First-principles data

## trigonal HfMoVS6 (space group No. 149)
PBEsol+DMFT results
largest lasting moment of a d shell in the paramagnet: 0.968 μB
largest instantaneous moment of a d shell: 1.990 μB
mass enhancement of the quasiparticles: 1.655

## rhombohedral Li2CrO4 (lithium chromate) (space group No. 148)
DFT (r2SCAN) results
gap slope with pressure: 5.6 meV/GPa
calculated gap slope with log volume: -0.28 eV
calculated least direct gap slope with log volume: -0.34 eV
hydrostatic bulk modulus: 50.2 GPa

## SrSi2-type barium disilicide, -2% biaxial strain in the (111) plane
DFT (r2SCAN) results
volume: 24.7 Å³/atom
experiment: unstrained BaSi2 (P-3m1): volume = 25.20 Å³/atom (diffraction)

## NaCl-type potassium bromide
DFT (PBE) results
isotropic shear modulus: 7.52 GPa
isotropic Young's modulus: 19.0 GPa
isotropic Poisson's ratio: 0.265
elastic constant C11: 30.4 GPa
elastic constant C12: 5.1 GPa
elastic constant C13: 5.1 GPa
experiment: shear modulus = 7.85 GPa, Young's modulus = 27.4 GPa, Poisson's ratio = 0.275 (rock salt, 300 K, Hill average of single-crystal constants, ultrasonic pulse), C11 = 35 GPa (single crystal, 298 K, adiabatic), C12 = 5.7 GPa (295 K)

## tetragonal Ti3RuCoCu (space group No. 139)
TASK results
density of states within about 0.4 eV of the Fermi level: 0.680 states/eV per atom
spin polarisation near the Fermi level: 19.62 %
largest spin moment on one atom: 1.430 μB

## Cs2BeI5 (space group Cm)
r2SCAN+rVV10 results
electrons per atom (filled shells, Cs 5p): 6.0
band centre from the Fermi level (filled shells, Cs 5p): -8.14 eV
electrons per atom (filled shells, I 5p): 5.3
band centre from the Fermi level (filled shells, I 5p): -2.00 eV

## Pt3Cd (space group Pm-3m)
AM05 results
remark: doubtful
density of states within about 0.2 eV of the Fermi level: 0.974 states/eV per atom
mean Fermi velocity: 3.997 10⁵ m/s

## orthorhombic ZnGa5 (space group No. 65)
DFT (r2SCAN) results
volume: 17.2 Å³/atom